Simulation summary

## cubic ordered ZrAuAl₀.₂₅Ga₀.₇₅ in P-43m, uniaxial [001] strain of +2%
HSE06 results
V/N: 20.6 Å³/atom

## cinnabar-type mercury telluride
r²SCAN+D3(BJ) results
V/N: 31.2 Å³/atom
experiment: HgTe (F-43m): volume = 34.01 Å³/atom (diffraction)

## NaCu2SbS4 in I-42m
PBEsol results
V/N: 21.3 Å³/atom

## monoclinic Sn₂Tl₂S₅ in C2/c
r²SCAN+rVV10 results
V/N: 26.0 Å³/atom
experiment: volume = 25.97 Å³/atom (diffraction)

## FeSb2C6O6F12 in P4/mnc
r²SCAN+U+rVV10 results
V/N: 14.2 Å³/atom

## Mg2STe in R3m, +1.5% biaxial strain in the (0001) plane
AM05 results
V/N: 29.0 Å³/atom

## CaCu2Se2 in P-3m1
OFR2 results
V/N: 19.0 Å³/atom

## hexagonal ordered W₀.₅Mo₀.₅Se₀.₅Te₁.₅ in P-6m2
r²SCAN+rVV10 results
V/N: 24.4 Å³/atom